C44: calculated and measured

### HoB6 (Pm-3m)
| source | value | notes |
|---|---|---|
| expt. | 31 GPa | single crystal, 200 K, ultrasonic |
| r²SCAN | 34.1 GPa | calculated |

### ZrW2O8 (P213)
| source | value | notes |
|---|---|---|
| expt. | 27.4 GPa | alpha, cubic, 300 K, resonant ultrasound |
| expt. | 29.4 GPa | 0 K, resonant ultrasound |
| rev-vdW-DF2 | 25.5 GPa | calculated |
| vdW-DF2 | 25.6 GPa | calculated |
| PBE | 27.3 GPa | calculated |
| PBE0 | 29.8 GPa | calculated |
| PBEsol | 25.7 GPa | calculated |
| r²SCAN | 27.4 GPa | calculated |
| LDA | 22.9 GPa | calculated |
| revTPSS | 25.9 GPa | calculated |

### rock-salt AgCl
| source | value | notes |
|---|---|---|
| expt. | 6.2 GPa | 295 K |
| vdW-DF2 | 6.36 GPa | calculated |
| PBEsol | 4.63 GPa | calculated |
| vdW-DF3-opt2 | 4.7 GPa | calculated |
| HSEsol | 6.8 GPa | calculated |
| PBE | 6.18 GPa | calculated |
| PBE0 | 7.5 GPa | calculated |
| LDA | 4.33 GPa | calculated |
| HSE06 | 7.6 GPa | calculated |

### EuF2 (Fm-3m)
| source | value | notes |
|---|---|---|
| expt. | 29.91 GPa | single crystal |
| optB86b-vdW | 29 GPa | calculated |
| LDA | 33.8 GPa | calculated |
| BEEF-vdW | 24.4 GPa | calculated |
| r2SCANh | 32.2 GPa | calculated |
| PBEsol | 30 GPa | calculated |
| r²SCAN | 31.3 GPa | calculated |
| PBE0 | 29.7 GPa | calculated |
| AM05 | 28.7 GPa | calculated |

### cubic PbZrO3 (Pm-3m)
| source | value | notes |
|---|---|---|
| expt. | 62.6 GPa | cubic perovskite, single crystal, paraelectric phase, close to the antiferroelectric transition temperature, Brillouin light scattering |
| expt. | 71.3 GPa | cubic perovskite, single crystal, paraelectric phase, about 151 K above the antiferroelectric transition, Brillouin light scattering |
| MACE-MPA-0+D3(BJ) (machine-learned potential) | 59.73 GPa | calculated |
| PBE | 65.41 GPa | calculated |
| LDA | 64.56 GPa | calculated |
| r²SCAN | 69.59 GPa | calculated |
| MACE-MPA-0 (machine-learned potential) | 59.13 GPa | calculated |
| vdW-DF | 64.87 GPa | calculated |
| PBEsol | 64.72 GPa | calculated |
| CHGNet 0.3.0 (machine-learned potential) | 28.46 GPa | calculated |

### hcp Gd
| source | value | notes |
|---|---|---|
| expt. | 20.8 GPa | single crystal |
| PBE0 | 27.1 GPa | calculated |
| PBE | 19.6 GPa | calculated |
| LDA | 21.1 GPa | calculated |
| r²SCAN | 22.8 GPa | calculated |
| r2SCAN0 | 22.4 GPa | calculated |
| BEEF-vdW | 19 GPa | calculated |
| AM05 | 20.8 GPa | calculated |
| HSE06 | 26.1 GPa | calculated |

### beta-AgI (P63mc)
| source | value | notes |
|---|---|---|
| expt. | 3.73 GPa | β, single crystal, 298 K, constant electric field |
| PBEsol | 5.48 GPa | calculated |
| r²SCAN | 4.1 GPa | calculated |
| HSE06 | 4.9 GPa | calculated |
| PBE | 5.2 GPa | calculated |
| MS2 | 4.6 GPa | calculated |
| LDA | 4.4 GPa | calculated |
| r2SCAN0 | 4.4 GPa | calculated |
| PBE0 | 4.9 GPa | calculated |

### bcc Tl
| source | value | notes |
|---|---|---|
| expt. | 12 GPa | at 523 K, by inelastic neutron scattering |
| PET-OMAD-S (machine-learned potential) | 13.38 GPa | calculated |
| PBEsol | 13.02 GPa | calculated |
| PET-MAD-S 1.6 (machine-learned potential) | 4.99 GPa | calculated |
| rev-vdW-DF2 | 11.82 GPa | calculated |
| PET-OMat-S (machine-learned potential) | 2.95 GPa | calculated |
| r²SCAN | 9.31 GPa | calculated |
| LDA | 13.47 GPa | calculated |
| PBE | 9.67 GPa | calculated |

### Cs2AgBiBr6 (Fm-3m)
| source | value | notes |
|---|---|---|
| expt. | 10.1 GPa | single crystal, 293 K, Brillouin light scattering |
| expt. | 8.56 GPa | single crystal, inelastic X-ray scattering |
| BEEF-vdW | 7.1 GPa | calculated |
| PBE0 | 6.9 GPa | calculated |
| WC | 6.67 GPa | calculated |
| AM05 | 7.1 GPa | calculated |
| LDA | 7.7 GPa | calculated |
| MS2 | 7.7 GPa | calculated |
| PBE | 6.6 GPa | calculated |
| r²SCAN | 8 GPa | calculated |

### α-Zr
| source | value | notes |
|---|---|---|
| expt. | 32 GPa | single crystal, ultrasonic |
| expt. | 33 GPa | experimental value quoted from Smithells Metals Reference Book |
| expt. | 32.14 GPa | hcp, single crystal, 298 K |
| expt. | 32.1 GPa | hexagonal, single crystal, 298 K |
| HSE06 | 48 GPa | calculated |
| LDA | 18.1 GPa | calculated |
| r2SCANh | 43.6 GPa | calculated |
| PBE | 25.63 GPa | calculated |
| r²SCAN | 33.53 GPa | calculated |
| PBE0 | 55.5 GPa | calculated |
| PBEsol | 22.37 GPa | calculated |
| LAK | 43.9 GPa | calculated |

### Co (Fm-3m)
| source | value | notes |
|---|---|---|
| expt. | 92 GPa | 298 K |
| r2SCAN+rVV10 | 177 GPa | calculated |
| PBE | 144.5 GPa | calculated |
| PBEsol | 165.7 GPa | calculated |
| RPBE | 131.9 GPa | calculated |
| PET-OMat-S (machine-learned potential) | 144.3 GPa | calculated |
| r²SCAN | 168.1 GPa | calculated |
| LDA | 181.2 GPa | calculated |
| PBE+rVV10L | 152.2 GPa | calculated |